Simulation summary

DFT-HSE06 run on strontium magnesium beryllium nitride SrMgBeN₂ (P1̄) finished: atomic volume = 13.1 Å³/atom
DFT-r2SCAN run on barium zinc oxide BaZn₂O₃ (Immm) finished: atomic volume = 13.3 Å³/atom
vdW-DF run on MgTe (F-43m), +2.4% uniaxial strain along [110] finished: atomic volume = 35.9 Å³/atom [observed: unstrained MgTe (P63mc): volume = 33.00 Å³/atom (diffraction)]
DFT-r2SCAN run on Zr-Nb-Rh compound ZrNb₂Rh₅ (Pbam) finished: atomic volume = 15.7 Å³/atom
DFT-r2SCAN run on Nb-Ru compound Nb₅Ru (Cmmm) finished: atomic volume = 17.1 Å³/atom
DFT (LDA) run on chalcopyrite GaCuSe₂ finished: atomic volume = 21.0 Å³/atom [observed: volume = 21.76 Å³/atom (293 K, diffraction)]
AM05 run on L10 PdPt finished: atomic volume = 14.6 Å³/atom
vdW-DF run on potassium niobium fluoride KNbF₆ (Fm3̄m) finished: atomic volume = 23.5 Å³/atom [observed: KNbF6 (P-4c2): volume = 16.85 Å³/atom (diffraction)]
SevenNet-l3i5 (machine-learned potential) run on BaSrNi4Zn6 (Amm2) finished: atomic volume = 17.9 Å³/atom
HSE12s run on Ge₃Si₅ (R3m) finished: atomic volume = 21.0 Å³/atom
DFT-r2SCAN run on Hg₃MgSeTe₃ (Cm) finished: atomic volume = 33.5 Å³/atom
DFT-r2SCAN run on Y₄O₆F₂ (C2/m) finished: atomic volume = 13.0 Å³/atom
DFT-r2SCAN run on scandium platinum silicide Sc₂PtSi₂ (C2/m) finished: atomic volume = 17.3 Å³/atom
r2SCAN+rVV10 run on KNa2BS3 (Pmmn) finished: atomic volume = 23.8 Å³/atom
DFT-r2SCAN run on Nb-Ti-Mo compound Nb₂TiMo₃ (Cmm2) finished: atomic volume = 16.5 Å³/atom
DFT-HSE06 run on lanthanum tantalum oxide LaTaO₄ (Cmc2₁) finished: atomic volume = 13.7 Å³/atom [observed: volume = 13.70 Å³/atom (diffraction)]